Calculated properties

r2SCAN shifted to the HSE06 gap predicts that Lu5Tc2O12 (space group C2/m) has a theoretical blueshift of the absorption onset from the bandgap of 0.27 eV, a direct absorption onset at α = 10 μm⁻¹ of 1.99 eV, a direct absorption coefficient at 589 nm of 11 per μm and an ideal PCE at 0.5 μm absorber thickness (direct transitions only) of 20.9 %.

r2SCAN+rVV10 predicts that RhSbSe (space group P213) has an enthalpy of formation of -0.65 eV atom⁻¹.

r2SCAN gives the (100) face of SrPdZnSn2 (space group P4/nmm) (4.5 Å film) a surface energy per unit area of 0.78 J/m^2.

r2SCAN + SOC predicts that ZrCo4Si2 (space group P42/mnm) has a Co orbital moment for magnetization along the c axis of 0.065 Bohr magnetons and an orbital contribution to the Co magnetic moment with spins oriented along the a axis of 0.058 Bohr magnetons.

r2SCAN gives Ti2RuIr (space group P4/mmm) a worst-axis resistivity scaling figure of merit ρ0 × λ of 14.7 ×10⁻¹⁶ Ω m².

DD-r2SCANH gives PbMgSe2 (space group Pmc21) a theoretical minimum direct energy gap of 3.102 eV.

SCAN0 predicts that PbZrO3 (space group P21/m) has a theoretical energy band gap of 4.81 eV.

LDA predicts that RbCu2VS4 (space group Ama2) (+4.5% shear strain between [100] and [010]) has a theoretical minimum direct energy gap of 1.194 eV. As measured, unstrained RbCu2VS4 (Ama2) has a band gap of 1.45 eV (optical measurement).

HSE06 + SOC predicts that holes in BaLaCuTe2Se (space group Cmcm) has a S at carrier concentration 1e+18 cm⁻³ and T = 300 K of 457 uV/K, a S at carrier concentration 1e+19 cm⁻³ and T = 300 K of 272 uV/K, a S at carrier concentration 1e+20 cm⁻³ and T = 300 K of 128 uV/K and a S at carrier concentration 1e+21 cm⁻³ and T = 300 K of 31 uV/K.

r2SCAN predicts that V4CoIr4 (space group I4/mmm) has an absorptive part of the interband relative permittivity at 3 eV of 34 and an absorptive part of the interband relative permittivity at 5 eV of 8.6.

r2SCAN predicts that YHfGe (space group I4/mmm) has an absolute value of the spin moment μS at the Y site (SOC included) of 0.24 Bohr magnetons, an absolute value of the spin moment μS at the Hf site (SOC included) of 0.34 Bohr magnetons and a total spin mag. moment incl. SO coupling of 1.17 μB per formula unit.

r2SCAN+rVV10 predicts that Ca5B3N6 (space group Im-3m) has a bulk modulus of 98 GPa.

r2SCAN with HSE06 band edges predicts that Cl_O in xenotime yttrium phosphate has an E(+/-) - E_VBM of 4.50 eV and an E_CBM - E(+/-) of 3.33 eV.

r2SCAN gives Ag5Al (space group P2/m) an average interband ε₂ between 800 and 2500 nm of 34.

r2SCAN+rVV10 gives Bi2CrSe4Cl (space group C2/m) a main component Vzz of the EFG tensor at Bi of -21.7 ×10²¹ V/m², a η of the EFG at Bi of 0.87, an abs(CQ) for Bi of 222 MHz, a highest zero-field quadrupole resonance frequency of the Bi nuclei of 34.6 MHz, a main component Vzz of the EFG tensor at Cr of -1.60 ×10²¹ V/m² and a η of the EFG at Cr of 0.69.

HSE06 gives Cl on Se's site in TeSe5 (space group C2) (site 4c at 0.11 0.62 0.82) an E(+/0) - E_VBM of 0.63 eV, an E_CBM - E(+/0) of 0.75 eV, an E(0/-) - E_VBM of 1.11 eV and an E_CBM - E(0/-) of 0.27 eV.

HSE06 gives Ba2As6O11 (space group P1) a theoretical direct gap Eg^dir of 4.62 eV and a theoretical band gap including spin-orbit coupling of 4.49 eV.

r2SCAN+rVV10 predicts that C8H10O4 (space group P-1) has an avg. Bader charge (C) of 0.49 e, an avg. Bader charge (H) of 0.08 e and an avg. Bader charge (O) of -1.19 e.

r2SCAN gives SrSi2-type barium disilicide (+2.4% biaxial strain in the (001) plane) (remark: without LO-TO splitting) a top zone-centre optical mode of 340 cm^-1. Measurements on BaSi2 (orthorhombic, Pnma) find a highest zone-centre phonon of 486 cm⁻¹ (film, Raman microscopy).

HSE06 predicts that C_i⁰ in ordered Sn0.125Si0.875C (space group C2) (48-atom cell, from the pure elements) (remark: doubtful: it includes the strain energy of another functional's geometry) has a ΔEf of 5.81 eV.

r2SCAN gives Mg2ZnIrO6 (space group R3) an energy separation to the next valence band of the same spin of 0.10 eV.

r2SCAN predicts that LaYPd4Sn2 (space group R-3m) has a main component Vzz of the EFG tensor at Sn of 12.6 ×10²¹ V/m² and a η of the EFG at Sn of 0.00.

r2SCAN gives LiCu5As2S8 (space group Pm) a magnetic moment of 0.00 μB/atom.

PET-OMAD-S+D3(BJ) (machine-learned potential) predicts that In6P2As3Sb (space group P-4m2) (remark: without LO-TO splitting) has a top zone-centre optical mode of 316 cm^-1.

PET-OMAD-S (machine-learned potential) predicts that Sn2Ge5Te7 (space group R-3m) has an average volume per atom of 27.1 Å3/atom.

r2SCAN gives Sc3Pd3In2Sn (space group Amm2) an ε′(633 nm) of 0.97 and a dielectric loss factor ε″ at 633 nm wavelength of 23.

HSE06 gives In_i⁰ in In5Ga2P3Sb4 (space group Cm) (42-atom cell) (remark: doubtful) a net spin magnetic moment per cell of 0.000 Bohr magnetons and a maximum site-projected spin moment of 0.000 Bohr magnetons.

r2SCAN predicts that La2Ni3ZnGa4 (space group P-4m2) has a plasma frequency of 4.14 eV, an rms electron group velocity at EF of 3.89 ×10⁵ m/s, a ρ0λ product of 12.0 ×10⁻¹⁶ Ω m², a smallest intraband plasma frequency of 3.01 eV, a largest principal value of ωp of 4.61 eV and a ρλ product along the best axis of 9.77 ×10⁻¹⁶ Ω m².

r2SCAN+U predicts that MgNiAs2O7 (space group P21/c) has an average Bader volume of Mg of 4.9 Å³, an average Bader volume of Ni of 10.2 Å³, an average Bader volume of As of 7.4 Å³ and an average Bader volume of O of 14.7 Å³.

r2SCAN with HSE06 band edges gives Mg_Cd in ordered Mg0.5Cd0.5SiAs2 (space group I-4) (in the growth that favours it most) a formation energy at the VBM for charge state 0 of -0.03 eV.

LDA gives IrPd5Si3 (space group I-4m2) a DOS near EF (about ±0.2 eV) of 0.315 states/eV per atom.

HSE06 gives N_O–Nb_Sn in cassiterite (tin dioxide) (remark: N_O–Nb_Sn(+6) may not be converged; the host may rearrange around N_O–Nb_Sn(+6)) a magnetic moment (q = +6) of 0 Bohr magnetons.